DFT results

[r2SCAN meta-GGA] TiVO3 [R-3]: largest atomic magnetic moment = 1.86 Bohr magnetons, saturation magnetic polarisation J_s = 0.00 T, lowest energy among non-FM spin configurations, referenced to FM = -286 meV per magnetic atom
[HSE06 hybrid DFT] GaMoO3 [R-3]: largest atomic magnetic moment = 1.45 Bohr magnetons, saturation magnetic polarisation J_s = 0.00 T
[r2SCAN+U] Mo2Si2O7 [Fdd2]: largest atomic magnetic moment = 1.74 Bohr magnetons, saturation magnetic polarisation J_s = 0.00 T, lowest energy among non-FM spin configurations, referenced to FM = -46 meV per magnetic atom
[r2SCAN meta-GGA] WMn2Ni9 [P4/mmm]: largest atomic magnetic moment = 3.67 Bohr magnetons, saturation magnetic polarisation J_s = 0.00 T, magnitude of the spin polarisation P at the Fermi energy = 0.00 %, lowest energy among non-FM spin configurations, referenced to FM = -4 meV per magnetic atom
[r2SCAN meta-GGA] Y7Pd2Au [Cmc2_1]: largest atomic magnetic moment = 0.23 Bohr magnetons, saturation magnetic polarisation J_s = 0.12 T, magnitude of the spin polarisation P at the Fermi energy = 7 %
[r2SCAN meta-GGA] Ba8Y4Cu12O25 [Pmmm]: largest atomic magnetic moment = 0.50 Bohr magnetons, saturation magnetic polarisation J_s = 0.00 T, magnitude of the spin polarisation P at the Fermi energy = 0.00 %, lowest energy among non-FM spin configurations, referenced to FM = -49 meV per magnetic atom [experiment: YBa2Cu3O6.25 (alloy, P4/mmm): ordered moment 0.45 μB (single crystal, for Cu, in the basal plane, plane Cu2 site, saturation value, neutron diffraction)]
[r2SCAN meta-GGA] Mn8B [Fm-3m]: largest atomic magnetic moment = 4.13 Bohr magnetons, saturation magnetic polarisation J_s = 0.93 T, magnitude of the spin polarisation P at the Fermi energy = 54 %
[r2SCAN meta-GGA] MnSi2P4 [Cm]: largest atomic magnetic moment = 1.27 Bohr magnetons, saturation magnetic polarisation J_s = 0.11 T, magnitude of the spin polarisation P at the Fermi energy = 100 %, lowest energy among non-FM spin configurations, referenced to FM = 57 meV per magnetic atom
[r2SCAN meta-GGA] SrCoMoN3 [P2_1/m]: largest atomic magnetic moment = 1.66 Bohr magnetons, saturation magnetic polarisation J_s = 0.00 T, magnitude of the spin polarisation P at the Fermi energy = 0.00 %
[r2SCANh] SrMn2As2 [I4/mmm]: largest atomic magnetic moment = 4.12 Bohr magnetons, saturation magnetic polarisation J_s = 0.00 T [experiment: SrMn2As2 (trigonal CaAl2Si2-type, P-3m1): ordered moment 3.6 μB (for Mn, neutron diffraction)]
[r2SCAN meta-GGA] TiW2Mn [F-43m]: largest atomic magnetic moment = 2.59 Bohr magnetons, saturation magnetic polarisation J_s = 0.00 T, magnitude of the spin polarisation P at the Fermi energy = 0.00 %, lowest energy among non-FM spin configurations, referenced to FM = -37 meV per magnetic atom
[r2SCAN meta-GGA] CuTa2O6 [P2_1/c]: largest atomic magnetic moment = 0.71 Bohr magnetons, saturation magnetic polarisation J_s = 0.00 T, lowest energy among non-FM spin configurations, referenced to FM = -2 meV per magnetic atom